r2SCAN gives cubic Rh2NiSi [Fm-3m] a volume of 12 Å3/atom. HSE06 gives Fe2Al3Sn [Fd-3m] a volume of 14 Å3/atom. r2SCAN predicts that orthorhombic SrEuAg2Cu2Ge4 [C222] has a volume of 20 Å3/atom. r2SCAN gives Zr6FeS2 [Pnnm] a volume of 19 Å3/atom. MS-B86bl predicts that AlSc2In [Pmmm] has a volume of 21 Å3/atom. r2SCAN gives trigonal Sr9H14O2 [P-3] a volume of 18 Å3/atom. r2SCAN predicts that rhombohedral NaOsF6 [R-3m] has a volume of 14 Å3/atom. r2SCAN gives orthorhombic Sr3Ag4Ga4 [Immm] a volume of 24 Å3/atom. r2SCAN+U gives tetragonal Ba2ScMoO6 [P42/mnm] a volume of 14 Å3/atom. r2SCAN gives orthorhombic CaHfGe2 [Pnma] a volume of 23 Å3/atom. PET-OMAD-S (machine-learned potential) gives tetragonal LuTi2Al4 [I4/mmm] a volume of 18 Å3/atom. SevenNet-0 (machine-learned potential) gives tetragonal CaPbCl4 [P4/mmm] a volume of 28 Å3/atom. r2SCAN+SOC gives monoclinic CaLaPdCu [Pm] a volume of 25 Å3/atom. r2SCAN+U predicts that monoclinic Ba2ZnV2O8 [P21/c] has a volume of 15 Å3/atom. In the lab, Ba2ZnV2O8 (P21/c) shows a volume of 15.12 Å³/atom (diffraction). r2SCAN gives trigonal Mg6Hg2Ti4O7 [P-3m1] a volume of 12 Å3/atom. HSE06 predicts that Ca2AlSn3Ge4 [Cm] has a volume of 25 Å3/atom.